Computed values

When NaTlCr2O8 in I-4 is calculated with r²SCAN, the theoretical band gap is 0.8 eV. We ran HSE06 on LiHgMoO4 in P-1 and found that its theoretical minimum direct band gap is 3.71 eV. When SrPb2Bi2 in P-3m1 is calculated with HSE06 with spin-orbit coupling, the HSE06+SOC band gap is 0.00 eV, the E_inv (HSE06, negative for inverted bands) is -0.92 eV and the topological gap (HSE06) is 0.00 eV. When CsBaInBr4 in Imma is calculated with r²SCAN, the crystal density is 3.36 g/cm^3, the formation energy with respect to competing phases is 103 meV/atom and the crystal binding energy relative to isolated atoms is 3.30 eV per atom. We ran TPSS on Mg4PbGe in P4/mmm and found that its cell volume per atom is 24 Å³/atom. When V3Cr2B12 in P6/mmm is calculated with r²SCAN, the magnetic moment is 0.1 μB per atom. When Ba2BiNbO6 in R-3 is calculated with the Wannier-Mott model (on r2SCAN's masses and permittivity), the exciton binding energy in the hydrogenic Wannier model is 0.104 eV and the exciton Bohr radius (Wannier-Mott model) is 12.7 Å. When SrMg2Ga2 in I4/mmm is calculated with r2SCAN with the coupling to phonons, the electronic specific heat coefficient γ calculated with r2SCAN is 6.39 mJ/(mol K²). We ran PBE on K2Be3S4 in C222 and found that its magnetic moment is 0.0 μB per atom. When Li19Nb3Rh2Te5 in P4mm (wavelength: 633, thickness: 10) is calculated with r²SCAN, the CIELAB yellow-blue coordinate b* is 1, the chroma C* is 5, the planar-surface αs is 57 %, the visible light transmission (VLT) at 10 nm film thickness is 63 %, the width of the hyperbolic energy window is 0.00 eV and the reflectance contrast between polarisations at 633 nm is 11 points. We ran PET-MAD, in a cluster expansion on structures that the potential relaxed and DFT didn't on TcOsAl2 in P4/mmm (pair: Os Tc) (remark: for two elements that lie mostly apart) and found that its critical temperature for disordering predicted by a machine-learned interatomic potential's cluster expansion is 3480 K. When NbS2Cl2 in Cmce (temperature: 300) is calculated with Boltzmann equation in r2SCAN+rVV10, the isotropic average of the lattice thermal conductivity tensor at 300 K (Boltzmann transport, r2SCAN meta-GGA) is 6.97 W/m-K, the smallest eigenvalue of the κL tensor at 300 K (r2SCAN-BTE) is 1.38 W/m-K, the r2SCAN+rVV10 anisotropy ratio (max/min) of the lattice thermal conductivity at 300 K is 8.5, the mode-averaged phonon linewidth normalized by frequency at 300 K in r2SCAN with van der Waals corrections is 1.0 % and the fraction of the phonon thermal conductivity carried by interband tunneling at 300 K (r2SCAN BTE) is 2 %. When BeAlB in P-62m is calculated with PBE, the magnetic moment is 0.0 μB per atom. When TiTaMoO6 in P-31m is calculated with r2SCAN+U, the magnetic moment is 0.3 μB per atom. We ran PBE on PtTe in P-6m2 and found that its cell volume per atom is 23 Å³/atom. Measurements on PtTe (P63/mmc) find a volume of 19.93 Å³/atom (diffraction). When Hf6C5 in P-3m1 is calculated with r²SCAN, the E_form is -1.0 eV per atom.